When NdNiO3 [Pnma] is calculated with r2SCAN+U, the energy above the convex hull is 0.0 meV atom⁻¹, the DOS at the Fermi level is 0.12 per eV per atom, the γ_band is 1.40 mJ/(mol K²), the density ρ is 7.48 g/cm^3 and the total mag. moment w/o 4f contribution is 1 μB per formula unit.
We ran r²SCAN on Pd8Ga2Te [Immm] and found that its energy above the convex hull is 50 meV atom⁻¹, its crystal binding energy relative to isolated atoms is 4.12 eV atom⁻¹, its DOS at the Fermi level is 0.37 per eV per atom, its γ_band is 9.7 mJ/(mol K²), its density ρ is 10.73 g/cm^3 and its formation enthalpy with spin-orbit coupling is -0.407 eV atom⁻¹.
When Y2Ni2Al3 [C2/m] is calculated with r²SCAN, the energy above the convex hull is 34 meV atom⁻¹, the crystal binding energy relative to isolated atoms is 4.66 eV atom⁻¹, the DOS at the Fermi level is 0.63 per eV per atom, the γ_band is 10.29 mJ/(mol K²) and the density ρ is 4.97 g/cm^3.
We ran r²SCAN on tetragonal GeNi4P3Y2 [P4mm, No. 99] and found that its energy above the convex hull is 20 meV atom⁻¹, its crystal binding energy relative to isolated atoms is 5.09 eV atom⁻¹, its DOS at the Fermi level is 0.35 per eV per atom, its γ_band is 8.3 mJ/(mol K²) and its density ρ is 6.67 g/cm^3.
We ran r²SCAN on TiWMn [I4mm] and found that its energy above the convex hull is 78 meV atom⁻¹, its crystal binding energy relative to isolated atoms is 5.32 eV atom⁻¹, its DOS at the Fermi level is 0.39 per eV per atom, its γ_band is 2.79 mJ/(mol K²), its density ρ is 11.29 g/cm^3 and its formation enthalpy with spin-orbit coupling is -0.018 eV atom⁻¹.
We ran r²SCAN on Sr2Ag2Au [C2/m] and found that its energy above the convex hull is 39 meV atom⁻¹, its crystal binding energy relative to isolated atoms is 3.01 eV atom⁻¹, its DOS at the Fermi level is 0.44 per eV per atom, its γ_band is 5.20 mJ/(mol K²), its density ρ is 7.02 g/cm^3 and its formation enthalpy with spin-orbit coupling is -0.461 eV atom⁻¹.
When tetragonal Fe2Ge2Mn2TaV [P-4m2, No. 115] is calculated with r²SCAN, the energy above the convex hull is 141 meV atom⁻¹, the crystal binding energy relative to isolated atoms is 4.63 eV atom⁻¹, the DOS at the Fermi level is 0.56 per eV per atom, the γ_band is 10.56 mJ/(mol K²), the density ρ is 9.05 g/cm^3 and the formation enthalpy with spin-orbit coupling is -0.110 eV atom⁻¹.
When hexagonal Ba2CaZn6 [P6/mmm, No. 191] is calculated with r²SCAN, the energy above the convex hull is 48 meV atom⁻¹, the crystal binding energy relative to isolated atoms is 1.87 eV atom⁻¹, the DOS at the Fermi level is 0.68 per eV per atom, the γ_band is 14.40 mJ/(mol K²) and the density ρ is 4.97 g/cm^3.
When tetragonal Bi2U [P4/nmm, No. 129] is calculated with r2SCAN+rVV10, the energy above the convex hull is 0.0 meV atom⁻¹, the crystal binding energy relative to isolated atoms is 3.97 eV atom⁻¹, the DOS at the Fermi level is 0.63 per eV per atom, the γ_band is 4.41 mJ/(mol K²), the density ρ is 11.96 g/cm^3 and the formation enthalpy with spin-orbit coupling is -0.276 eV atom⁻¹. In the lab, Bi2U (P4/nmm) shows a Sommerfeld coefficient of 20.01 mJ/(mol K²) (at low temperatures, from the heat capacity, on a single crystal), a density of 12.38 g/cm³ (tetragonal) and a formation enthalpy of -102 kJ/mol (298 K).
We ran r²SCAN on Nb3Pt4Al2 [C2/m] and found that its energy above the convex hull is 0.0 meV atom⁻¹, its crystal binding energy relative to isolated atoms is 6.31 eV atom⁻¹, its DOS at the Fermi level is 0.34 per eV per atom, its γ_band is 7.29 mJ/(mol K²), its density ρ is 13.1 g/cm^3 and its formation enthalpy with spin-orbit coupling is -0.834 eV atom⁻¹.
When Ta2CrMn3 [R-3m] is calculated with r²SCAN, the energy above the convex hull is 29 meV atom⁻¹, the crystal binding energy relative to isolated atoms is 4.91 eV atom⁻¹, the DOS at the Fermi level is 0.72 per eV per atom, the γ_band is 10.14 mJ/(mol K²), the density ρ is 11.56 g/cm^3 and the formation enthalpy with spin-orbit coupling is -0.064 eV atom⁻¹.
When orthorhombic B2CuTi2 [Cmmm, No. 65] is calculated with r²SCAN, the energy above the convex hull is 25 meV atom⁻¹, the crystal binding energy relative to isolated atoms is 5.84 eV atom⁻¹, the DOS at the Fermi level is 0.36 per eV per atom, the γ_band is 4.20 mJ/(mol K²) and the density ρ is 5.58 g/cm^3.